Calculated properties

[TM] NiIn2 (Fm-3m): V/N = 19 Å3/atom
[HSE06] In5Al3P8 (Cm): V/N = 24 Å3/atom
[PET-OMat-S (machine-learned potential)] Cd4STe3 (P-43m): V/N = 34 Å3/atom
[r2SCAN+rVV10] MgGa2I8 (C2/m): V/N = 39 Å3/atom
[r2SCAN+rVV10] Rb2(SH)I (P21/m): V/N = 35 Å3/atom
[r²SCAN] CuSc3O5 (P3m1): V/N = 13 Å3/atom
[r²SCAN] YAgAu2Zn2 (P-3m1): V/N = 19 Å3/atom
[PBEsol] NbTiCo10 (R-3): V/N = 11 Å3/atom
[r²SCAN] KNaAg2C4N4 (P2/m), under 8 GPa: V/N = 14 Å3/atom
[r²SCAN] SrNi3Zn2 (P6/mmm): V/N = 15 Å3/atom
[r²SCAN] NaScB2O5 (P21/c): V/N = 11 Å3/atom [lab value: volume 11.06 Å³/atom (293 K, diffraction)]
[r²SCAN] Sc2Ni4AlSi3 (P-4m2): V/N = 14 Å3/atom
[r²SCAN] smithsonite (ZnCO3) (R-3c): V/N = 9 Å3/atom [lab value: volume 9.39 Å³/atom (diffraction)]
[r2SCAN+D3(BJ)] LuTiSbO6 (P312): V/N = 12 Å3/atom
[r2SCAN+rVV10] Na2GeP2 (Ibam): V/N = 23 Å3/atom
[PBEsol+U] scheelite-type CaMoO4: V/N = 13 Å3/atom [lab value: volume 12.99 Å³/atom (298 K, diffraction)]